Simulation summary

1. Al2CuAg in P-6m2: PET-OMAD-S (machine-learned potential) lowest zone-center optical phonon frequency (negative if imaginary) 60.87 cm^-1, coefficient of linear expansion at 300 K averaged over the three principal axes 21.28 ppm/°C, linear thermal expansion coefficient perpendicular to the c axis at 300 K 47.34 ppm/°C, linear thermal expansion coefficient parallel to the c axis at 300 K -30.85 ppm/°C, Grüneisen γ(300 K) 2.537, Cp (300 K) 97.92 J/(mol K)
2. CdZnS2 in R3m: PBEsol lowest zone-center optical phonon frequency (negative if imaginary) 55.25 cm^-1, coefficient of linear expansion at 300 K averaged over the three principal axes 5.912 ppm/°C, Grüneisen γ(300 K) 0.693, Cp (300 K) 91.80 J/(mol K), S at 298.15 K 131.40 J/(mol K)
3. half-Heusler ScPtSb in F-43m: PBEsol lowest zone-center optical phonon frequency (negative if imaginary) 157.9 cm^-1, coefficient of linear expansion at 300 K averaged over the three principal axes 8.615 ppm/°C, Grüneisen γ(300 K) 1.740, Cp (300 K) 71.70 J/(mol K), S at 298.15 K 103.26 J/(mol K)
4. rutile-type OsO2, at 2.5 GPa: PBEsol lowest zone-center optical phonon frequency (negative if imaginary) 153.4 cm^-1, coefficient of linear expansion at 300 K averaged over the three principal axes 1.978 ppm/°C, Grüneisen γ(300 K) 0.661, Cp (300 K) 54.21 J/(mol K), S at 298.15 K 51.84 J/(mol K); vs measured: OsO2 (P42/mnm) at ambient pressure: heat capacity 13.646 cal/(mol K) (298 K); OsO2 (rutile, P42/mnm) at ambient pressure: linear thermal expansion coefficient 2.1 10⁻⁶/K (in the basal plane, 298 K); OsO2 (tetragonal, P42/mnm) at ambient pressure: standard entropy 51.88 J/(mol K) (298 K)
5. theta-CuAl2 in I4/mcm, at 1.5 GPa: PBEsol lowest zone-center optical phonon frequency (negative if imaginary) 147.6 cm^-1, coefficient of linear expansion at 300 K averaged over the three principal axes 13.87 ppm/°C, linear thermal expansion coefficient perpendicular to the c axis at 300 K 11.36 ppm/°C, linear thermal expansion coefficient parallel to the c axis at 300 K 18.88 ppm/°C, Grüneisen γ(300 K) 1.796, Cp (300 K) 70.47 J/(mol K); vs measured: CuAl2 (I4/mcm) at ambient pressure: linear thermal expansion coefficient 16.1 10⁻⁶/K, heat capacity 73.56 J/(mol K) (290 to 373 K, mean over 17-100 C)
6. Ga2AlN3 in I-4m2: PBEsol lowest zone-center optical phonon frequency (negative if imaginary) 172.8 cm^-1, coefficient of linear expansion at 300 K averaged over the three principal axes 3.615 ppm/°C, Grüneisen γ(300 K) 0.823, Cp (300 K) 101.82 J/(mol K), S at 298.15 K 86.28 J/(mol K)
7. Al3Rh in Pm-3m: PET-OMAD-S (machine-learned potential) lowest zone-center optical phonon frequency (negative if imaginary) 130.1 cm^-1, coefficient of linear expansion at 300 K averaged over the three principal axes 14.44 ppm/°C, Grüneisen γ(300 K) 2.257, Cp (300 K) 92.32 J/(mol K), S at 298.15 K 113.52 J/(mol K)
8. Hf2Au in I4/mmm: PBEsol lowest zone-center optical phonon frequency (negative if imaginary) 83.95 cm^-1, coefficient of linear expansion at 300 K averaged over the three principal axes 8.671 ppm/°C, Grüneisen γ(300 K) 1.853, Cp (300 K) 75.06 J/(mol K), S at 298.15 K 136.77 J/(mol K)
9. L21 AlNi2Hf: PBEsol lowest zone-center optical phonon frequency (negative if imaginary) 116.3 cm^-1, coefficient of linear expansion at 300 K averaged over the three principal axes 10.48 ppm/°C, Grüneisen γ(300 K) 1.890, Cp (300 K) 96.88 J/(mol K), S at 298.15 K 133.36 J/(mol K)
10. cubic LaH2: LDA lowest zone-center optical phonon frequency (negative if imaginary) 858.1 cm^-1, coefficient of linear expansion at 300 K averaged over the three principal axes 4.684 ppm/°C, Grüneisen γ(300 K) 0.680, Cp (300 K) 37.56 J/(mol K), S at 298.15 K 47.34 J/(mol K); vs measured: linear thermal expansion coefficient 10.6 10⁻⁶/K (300 to 923 K), standard entropy 12.35 cal/(mol K) (298 K)
11. antifluorite Na2Te: PBEsol lowest zone-center optical phonon frequency (negative if imaginary) 137.5 cm^-1, coefficient of linear expansion at 300 K averaged over the three principal axes 27.00 ppm/°C, Grüneisen γ(300 K) 1.297, Cp (300 K) 74.88 J/(mol K), S at 298.15 K 124.83 J/(mol K); vs measured: heat capacity 77.3 J/(mol K) (C1 type, 298.15 K)
12. A15 Zr3Sn in Pm-3n: PBEsol lowest zone-center optical phonon frequency (negative if imaginary) 91.45 cm^-1, coefficient of linear expansion at 300 K averaged over the three principal axes 9.125 ppm/°C, Grüneisen γ(300 K) 1.583, Cp (300 K) 101.32 J/(mol K), S at 298.15 K 155.44 J/(mol K)
13. ordered Sc0.5In0.5N in R-3m: PET-OMAD-S (machine-learned potential) lowest zone-center optical phonon frequency (negative if imaginary) 145.9 cm^-1, coefficient of linear expansion at 300 K averaged over the three principal axes 11.62 ppm/°C, linear thermal expansion coefficient perpendicular to the c axis at 300 K 8.612 ppm/°C, linear thermal expansion coefficient parallel to the c axis at 300 K 17.65 ppm/°C, Grüneisen γ(300 K) 2.198, Cp (300 K) 41.32 J/(mol K)
14. L12 Ir3Zr: PBEsol lowest zone-center optical phonon frequency (negative if imaginary) 142.5 cm^-1, coefficient of linear expansion at 300 K averaged over the three principal axes 6.565 ppm/°C, Grüneisen γ(300 K) 2.216, Cp (300 K) 98.32 J/(mol K), S at 298.15 K 137.88 J/(mol K)
15. Ge5Si in I-4m2: PET-OMAD-S (machine-learned potential) lowest zone-center optical phonon frequency (negative if imaginary) 74.73 cm^-1, coefficient of linear expansion at 300 K averaged over the three principal axes 5.465 ppm/°C, Grüneisen γ(300 K) 0.665, Cp (300 K) 136.50 J/(mol K), S at 298.15 K 182.52 J/(mol K)
16. Bi2O2S in P-3m1: PET-OMAD-S (machine-learned potential) lowest zone-center optical phonon frequency (negative if imaginary) 67.54 cm^-1, coefficient of linear expansion at 300 K averaged over the three principal axes 16.96 ppm/°C, linear thermal expansion coefficient perpendicular to the c axis at 300 K 19.22 ppm/°C, linear thermal expansion coefficient parallel to the c axis at 300 K 12.44 ppm/°C, Grüneisen γ(300 K) 2.478, Cp (300 K) 118.25 J/(mol K)
17. K2S in Fm-3m: PET-OMAD-S (machine-learned potential) lowest zone-center optical phonon frequency (negative if imaginary) 125.0 cm^-1, coefficient of linear expansion at 300 K averaged over the three principal axes 32.18 ppm/°C, Grüneisen γ(300 K) 1.568, Cp (300 K) 75.72 J/(mol K), S at 298.15 K 119.16 J/(mol K); vs measured: heat capacity 74.7 J/(mol K) (298 K)
18. HfCo2Si2 in I4/mmm: PET-OMAD-S (machine-learned potential) lowest zone-center optical phonon frequency (negative if imaginary) 138.2 cm^-1, coefficient of linear expansion at 300 K averaged over the three principal axes 8.148 ppm/°C, Grüneisen γ(300 K) 1.699, Cp (300 K) 107.45 J/(mol K), S at 298.15 K 121.90 J/(mol K)
19. WCaO4 in I4_1/a: PET-OMAD-S (machine-learned potential) lowest zone-center optical phonon frequency (negative if imaginary) 72.25 cm^-1, coefficient of linear expansion at 300 K averaged over the three principal axes 10.86 ppm/°C, Grüneisen γ(300 K) 1.074, Cp (300 K) 115.14 J/(mol K), S at 298.15 K 131.58 J/(mol K); vs measured: linear thermal expansion coefficient 14.1 10⁻⁶/K (scheelite, polycrystal, 298 to 1123 K, dilatometry), Grüneisen parameter 1.248 (tetragonal, 293 K, Hill average of single-crystal elastic constants), heat capacity 116 J/(mol K) (scheelite, 292 to 323 K), standard entropy 126.4 J/(mol K) (298.15 K, evaluated compilation)
20. C15 Ni2Hf in Fd-3m: PBEsol lowest zone-center optical phonon frequency (negative if imaginary) 88.20 cm^-1, coefficient of linear expansion at 300 K averaged over the three principal axes 12.48 ppm/°C, Grüneisen γ(300 K) 2.463, Cp (300 K) 73.68 J/(mol K), S at 298.15 K 107.40 J/(mol K)
21. Ni2CaGe2 in I4/mmm: PET-OMAD-S (machine-learned potential) lowest zone-center optical phonon frequency (negative if imaginary) 74.64 cm^-1, coefficient of linear expansion at 300 K averaged over the three principal axes 19.42 ppm/°C, Grüneisen γ(300 K) 2.244, Cp (300 K) 121.45 J/(mol K), S at 298.15 K 167.55 J/(mol K)
22. hexagonal La2O2S: PET-OMAD-S (machine-learned potential) lowest zone-center optical phonon frequency (negative if imaginary) 78.85 cm^-1, coefficient of linear expansion at 300 K averaged over the three principal axes 8.531 ppm/°C, linear thermal expansion coefficient perpendicular to the c axis at 300 K 7.127 ppm/°C, linear thermal expansion coefficient parallel to the c axis at 300 K 11.34 ppm/°C, Grüneisen γ(300 K) 1.257, Cp (300 K) 114.15 J/(mol K); vs measured: linear thermal expansion coefficient 6 10⁻⁶/K (hexagonal, single crystal, along c), linear thermal expansion coefficient 3 10⁻⁶/K (hexagonal, single crystal, in the basal plane)
23. GaYN2 in P3m1: PBEsol lowest zone-center optical phonon frequency (negative if imaginary) 119.4 cm^-1, coefficient of linear expansion at 300 K averaged over the three principal axes 5.304 ppm/°C, linear thermal expansion coefficient perpendicular to the c axis at 300 K 10.40 ppm/°C, linear thermal expansion coefficient parallel to the c axis at 300 K -4.892 ppm/°C, Grüneisen γ(300 K) 0.921, Cp (300 K) 78.56 J/(mol K)
24. AgMgSb in F-43m, at 6 GPa: PET-OMAD-S (machine-learned potential) lowest zone-center optical phonon frequency (negative if imaginary) 159.3 cm^-1, coefficient of linear expansion at 300 K averaged over the three principal axes 13.65 ppm/°C, Grüneisen γ(300 K) 1.955, Cp (300 K) 72.78 J/(mol K), S at 298.15 K 110.79 J/(mol K); vs measured: AgMgSb (F-43m) at ambient pressure: linear thermal expansion coefficient 21 10⁻⁶/K (300 to 693 K, high-temperature powder X-ray diffraction)
25. Heusler InCu2Sc: PET-OMAD-S (machine-learned potential) lowest zone-center optical phonon frequency (negative if imaginary) 118.5 cm^-1, coefficient of linear expansion at 300 K averaged over the three principal axes 16.67 ppm/°C, Grüneisen γ(300 K) 2.016, Cp (300 K) 98.16 J/(mol K), S at 298.15 K 146.60 J/(mol K)
26. ZrHfC2 in P4/mmm: PET-OMAD-S (machine-learned potential) lowest zone-center optical phonon frequency (negative if imaginary) 163.4 cm^-1, coefficient of linear expansion at 300 K averaged over the three principal axes 5.503 ppm/°C, linear thermal expansion coefficient perpendicular to the c axis at 300 K 5.470 ppm/°C, linear thermal expansion coefficient parallel to the c axis at 300 K 5.568 ppm/°C, Grüneisen γ(300 K) 1.453, Cp (300 K) 77.16 J/(mol K)
27. cubic BaCl2: PET-OMAD-S (machine-learned potential) lowest zone-center optical phonon frequency (negative if imaginary) 122.8 cm^-1, coefficient of linear expansion at 300 K averaged over the three principal axes 30.95 ppm/°C, Grüneisen γ(300 K) 2.346, Cp (300 K) 77.46 J/(mol K), S at 298.15 K 128.07 J/(mol K); vs measured: BaCl2 (C23, Pnma): heat capacity 75.3 J/(mol K) (298 K); BaCl2 (Pnma): standard entropy 123.68 J/(mol K)
28. O3-NaScO2 in R-3m: PBEsol lowest zone-center optical phonon frequency (negative if imaginary) 167.9 cm^-1, coefficient of linear expansion at 300 K averaged over the three principal axes 13.29 ppm/°C, linear thermal expansion coefficient perpendicular to the c axis at 300 K 10.33 ppm/°C, linear thermal expansion coefficient parallel to the c axis at 300 K 19.19 ppm/°C, Grüneisen γ(300 K) 1.489, Cp (300 K) 81.96 J/(mol K)
29. GaRhLi2 in F-43m: PBEsol lowest zone-center optical phonon frequency (negative if imaginary) 183.9 cm^-1, coefficient of linear expansion at 300 K averaged over the three principal axes 14.38 ppm/°C, Grüneisen γ(300 K) 1.420, Cp (300 K) 88.28 J/(mol K), S at 298.15 K 103.52 J/(mol K)
30. chalcopyrite InCuS2 in I-42d: PBEsol lowest zone-center optical phonon frequency (negative if imaginary) 72.36 cm^-1, coefficient of linear expansion at 300 K averaged over the three principal axes 6.727 ppm/°C, Grüneisen γ(300 K) 0.838, Cp (300 K) 91.92 J/(mol K), S at 298.15 K 132.52 J/(mol K)
31. MoTaW2 in P4/mmm: PBEsol lowest zone-center optical phonon frequency (negative if imaginary) 150.1 cm^-1, coefficient of linear expansion at 300 K averaged over the three principal axes 4.616 ppm/°C, linear thermal expansion coefficient perpendicular to the c axis at 300 K 4.600 ppm/°C, linear thermal expansion coefficient parallel to the c axis at 300 K 4.646 ppm/°C, Grüneisen γ(300 K) 1.599, Cp (300 K) 95.88 J/(mol K)
32. AuBaSb in P6_3/mmc: PET-OMAD-S (machine-learned potential) lowest zone-center optical phonon frequency (negative if imaginary) 44.08 cm^-1, coefficient of linear expansion at 300 K averaged over the three principal axes 14.58 ppm/°C, linear thermal expansion coefficient perpendicular to the c axis at 300 K 8.327 ppm/°C, linear thermal expansion coefficient parallel to the c axis at 300 K 27.09 ppm/°C, Grüneisen γ(300 K) 1.447, Cp (300 K) 75.00 J/(mol K)